Simulation summary

[r2SCAN+rVV10] gallium arsenide (100) covered by YAg(100): minimum distance across the interface d_min = 2.72 angstrom, interface dipole = -2.03 eV
[HSE06] Mo2WCo3AlGe2 (space group Pm, #6) (remark: doubtful: it includes the strain energy of another functional's geometry): E_form = 0.18 eV atom⁻¹
[PBEsol] InGa3Al2As6 (space group Cm, #8): lowest optical phonon frequency at Γ (imaginary shown as negative) = 43.29 cm^-1
[r2SCAN] Ba3Ge4 (space group Immm), (010) surface, 5.0 Å film: average nearest-neighbor distance ⟨d_NN⟩ = 2.876 angstrom, slab thickness d between the centres of the outermost atoms = 4.502 angstrom, shortest nearest-neighbor distance = 2.638 angstrom
[LDA] Ba2BiI (space group R-3m, #166): directional harmonic mean hole mass ⟨1/m_h*⟩⁻¹ = 0.394 m_0
[PBEsol] defect chalcopyrite CdAl2Te4: θ_D from the mean sound velocity = 192.0 K
[r2SCAN] HgCd2O3 (space group R-3m, #166): electron effective mass m_n* (density of states) = 0.20 m_0, CB effective density of states at 300 K = 2.2e+18 per cm³, splitting between the lowest and second-lowest conduction bands = 3.34 eV, effective hole mass = 1.1 m_0, hole DOS mass m_dh = 5.7 m_0, effective density of states at the valence band edge at 300 K = 3.4e+20 per cm³
[r2SCAN] MoO3 (space group P63): ratio of bulk to shear moduli (K/G) = 1.49, longitudinal wave speed c_L = 5.50 km/s, v_t = 3.28 km/s, mean acoustic wave velocity = 3.63 km/s, Debye temperature T_D = 469 K, minimum lattice thermal conductivity = 1.3 W/mK; vs experiment: MoO3 (Pnma): Debye temperature 340 K (calorimetric, specific heat)
[r2SCAN+rVV10] β-W(111) covered by hexagonal cobalt(0001): separation work = 4.94 J m⁻², minimum distance across the interface d_min = 2.42 angstrom, ΔΦ (film relative to the substrate) = 0.75 eV
[r2SCAN+rVV10 with HSE06 band edges] palladium ditelluride (0001)/SrAs(10-10) stack (remark: this method failed a lab check: a barrier's change between two metals on one substrate): φ_Bn = 0.0658 eV, φ_Bp = 0.506 eV
[r2SCAN+rVV10] K3PaCl7 (space group Cm, #8): computed electronic band gap = 1.11 eV
[r2SCAN] ScZr2Ru5B2 (space group P4/mbm, #127): volume per atom = 13.9 Å3/atom
[r2SCAN+SOC] Sc5RuAu4 (space group P4/mmm), (110) surface, 9.3 Å film: electron work function = 3.73 eV
[HISS] ScPdAs2 (space group P4/nmm, #129): density of electronic states g(E) within roughly 0.2 eV on either side of the Fermi level = 0.511 states/eV per atom
[r2SCAN+rVV10] C15H8F2O (space group Pmn21): C 2p orbital occupancy per atom = 2.7, VBM-referenced center of mass of the occupied C 2p partial DOS = -5.10 eV, H 1s orbital occupancy per atom = 0.7, VBM-referenced center of mass of the occupied H 1s partial DOS = -6.20 eV, O 2p orbital occupancy per atom = 4.7, VBM-referenced center of mass of the occupied O 2p partial DOS = -3.08 eV
[HSE06+BSE] monoclinic wolframite scandium niobate, at the lattice parameters of InNbO4: binding energy E_b of the lowest-energy direct exciton = 0.622 eV, excitation energy of the lowest-lying bright excitonic state = 4.562 eV, index of refraction n at a wavelength of 589 nm accounting for electron-hole attraction = 2.350
[r2SCAN with HSE06 band edges] Ca2CuZn2P3 (space group P63/mmc, #194), Zn-site Cr (remark: further charges may be stable): (-1/0) CTL above the VBM = 0.13 eV, (-1/0) CTL below the CBM = 0.75 eV
[r2SCAN] PdAu5In2 (space group Pbam): unscreened free-carrier plasma energy ħω_p = 6.86 eV, −ε′/ε″ (633 nm) = 0.59, solar absorptivity of the opaque material = 28 %, light transmittance τ_v of a 10 nm layer = 32 %, spectral width of the hyperbolic regime = 0.00 eV, average imaginary part of the interband relative permittivity (800–2500 nm) = 17
[r2SCAN+rVV10] Cs2IrCl5F (space group I4mm): electron effective mass m_n* (density of states) = 7.5 m_0, CB effective density of states at 300 K = 5.1e+20 per cm³, energy separation to the next conduction band of the same spin = 2.04 eV, E_CBM(opposite spin) − E_CBM = 1.90 eV, effective hole mass = 5.4 m_0, hole DOS mass m_dh = 3.9 m_0
[r2SCAN] Ti2IrPt (space group P4/mmm, #123): plasma energy ħω_p = 5.22 eV, rms Fermi velocity ⟨v_F²⟩^(1/2) = 4.86 ×10⁵ m/s, figure of merit ρ_0λ = 9.46 ×10⁻¹⁶ Ω m², lowest Drude plasma frequency = 5.18 eV, largest principal plasma frequency = 5.30 eV, ρλ product along the best axis = 9.07 ×10⁻¹⁶ Ω m²
[r2SCAN] Ba2Sr2Au2O (space group I4/mmm, #139): computed electronic band gap = 0.00 eV
[r2SCAN+U] olivine FePO4 (space group Pnma), at 300 K: intragrain lattice thermal conductivity along a for a grain size of 100 nm = 4.8 W/mK, phonon thermal conductivity in the b direction inside one 100 nm grain = 5.5 W/mK, lattice thermal conductivity along the c axis within a single 100 nm grain = 5.1 W/mK
[r2SCAN] LiLa2FeO6 (space group R-3, #148) (remark: not the ground state; doubtful): directional harmonic mean hole mass ⟨1/m_h*⟩⁻¹ = 1.511 m_0
[r2SCAN + SOC] CaSnTeO6 (space group P-31c, #163), electrons in the conduction band: maximum PF/τ at 300 K = 2.7 ×10¹⁰ W/(m K² s), maximum PF/τ at 600 K = 7.5 ×10¹⁰ W/(m K² s), maximum PF/τ at 900 K = 14 ×10¹⁰ W/(m K² s)
[r2SCAN+rVV10] Y2Se (space group P-3m1, #164): density of states at the Fermi level = 0.56 per eV per atom
[r2SCAN] K4Au7Ge2 (space group R-3m, #166): ε_1 at 633 nm = 1.9, Im(ε) at 633 nm = 14
[r2SCAN+U] BaFeF5 (space group P21/c, #14), at T = 300 K: cubic anharmonic force as a percentage of the harmonic force at classical thermal displacements = 20, percentage contribution of four-phonon processes to the scattering of heat-carrying phonons = 17, coherences' conductivity κ_C as a percentage of total lattice thermal conductivity = 37
[PBEsol] ZrSi2C3 (space group Imm2, #44), +3% uniaxial strain parallel to [010]: lowest optical phonon frequency at Γ (imaginary shown as negative) = 172.1 cm^-1
[r2SCAN] MgRh2Sn4 (space group R-3m): density of states at the Fermi level = 0.42 per eV per atom
[r2SCAN+D3] L12 scandium trialuminide: E_form = -0.49 eV atom⁻¹; vs experiment: formation enthalpy -174 kJ/mol (L12 ordered cubic, 300 K)
[r2SCAN] AgZnAsO4 (space group I-4, #82): C11 = 83.2 GPa, C12 = 61.7 GPa, C13 = 41.3 GPa, C33 = 39.3 GPa, C44 = 21.3 GPa, C66 = 23.3 GPa
[r2SCAN + SOC] Sr2AgSbO6 (space group P21/c, #14), p-type transport (remark: The undoped crystal's own electrons and holes change the coefficient by 10 μV/K or more up to 10¹⁸ per cm³ at 900 K, and the second set's often at heavier doping and lower temperature too. Those values hang on the gap, and on giving electrons and holes the same relaxation time. r2SCAN usually makes a gap too narrow): maximum PF/τ at 300 K = 14 ×10¹⁰ W/(m K² s), maximum PF/τ at 600 K = 21 ×10¹⁰ W/(m K² s), maximum PF/τ at 900 K = 22 ×10¹⁰ W/(m K² s)